Calculations on Fe₂NiPt₅ in Pbam with r2SCAN meta-GGA yield a saturation magnetisation μ_0M_s of 1.03 T and a DOS spin polarization at EF of -37 %.

With HSE06 hybrid DFT, we obtain for RbNbS6 in Cc a theoretical band gap of 2.65 eV.

With r2SCAN+rVV10, we obtain for glassy 67.5SiO₂–17.2P₂O₅–15.2Li₂O (mol%) (remark: a learned potential made the glass) a density of 2.310 g/cm3, a tensile modulus of 52.964 GPa, an average cation coordination number of 3.914, an average bond length of 1.672 angstrom and a ΔE_form of -2.701 eV/atom.

With DFT (PBEsol), we obtain for a (110)-oriented PdRuZr₂ surface in P4/mmm (9.1 Å slab) a surface energy per unit area of 1.72 J m⁻².

With r2SCAN meta-GGA, we obtain for Ru4Ga3Ge in Pmmm an imaginary part of the dielectric constant due to interband transitions at 3 eV of 12 and an imaginary part of the dielectric constant due to interband transitions at 5 eV of 6.1.

Calculations on Ba₂O₄Ti in P2₁/c with r2SCAN+rVV10 yield a formation enthalpy of -3.34 eV/atom. As measured, it has a formation enthalpy of -2243 kJ/mol.

With vdW-DF, we obtain for Vac_Ta× (site 1 of 5) in MoTa₁₄W in P4/mmm (calculated in a cell of 32 atoms) a DOS near EF (about ±0.4 eV) of 1.155 states/eV per atom.

With r2SCAN meta-GGA, we obtain for Ba₂CuZn in R3m an electrical resistivity at 300 K of 46.3 μΩ cm.

With r2SCAN meta-GGA, we obtain for MgNaO₆WY in P2₁ (remark: signs depend on the cell's orientation) a r63 Pockels coefficient of -0.06 pm/V and a r43 Pockels coefficient of 0.04 pm/V.

With r2SCAN+rVV10, we obtain for O₁₃P₂Pb₈ in C2/m an ionization potential of the 2D sheet of 6.02 eV, a monolayer electron affinity χ of 2.87 eV, a layer thickness d (between outermost atomic centres) of 13.74 angstrom, a bulk interlayer spacing of 14.16 angstrom and a nearest atom-pair distance across the interlayer gap of 2.76 angstrom.

Calculations on CeCl₅Na₂ in Cmcm with r2SCAN+U yield a net magnetic moment μ of 0.12 μB per atom.

With r2SCAN+U, we obtain for Ca₂MnO₆Sb in P2₁/m a max. phonon frequency of 761 cm^-1, an average phonon frequency ⟨ω⟩ of 346 cm^-1, a ΘD from the first moment of the phonon DOS of 664 K, a max. phononic bandgap width of 0 cm^-1, a ZPVE of 64.4 meV atom⁻¹ and a cv at 298 K of 0.551 J g⁻¹ K⁻¹.

Calculations on MnSe₆Ti₂ in C2/m with r2SCAN+rVV10 yield a NN Mn–Se separation of 2.49 angstrom and a NN Ti–Se separation of 2.54 angstrom.

With r2SCAN meta-GGA, we obtain for MoV₅ in P3̄m1 (-1.2% (0001) biaxial strain) a softest optical mode frequency at q = 0 (negative if unstable) of 186.8 cm^-1.

With r2SCAN+rVV10, we obtain for HgMnTe₂ in R3m an absolute value of the spin moment μS at the Mn site (SOC included) of 3.72 μ_B, an absolute value of the spin moment μS at the Te site (SOC included) of 0.17 μ_B and a net spin moment with SOC of 3.26 μB per formula unit.

Calculations on At₃Fr₂K in P3̄m1 with r2SCAN shifted to the HSE06 gap + spin-orbit coupling yield a direct absorption edge (α = 1 μm⁻¹) of 2.95 eV, a theoretical optical absorption onset relative to Eg of 0.03 eV, a direct absorption edge (α = 10 μm⁻¹) of 4.10 eV, a direct-transition absorption coefficient α(589 nm) of 0.00 per μm and a limiting efficiency of a 0.5-micrometre-thick solar cell based on the direct absorption spectrum of 5.0 %.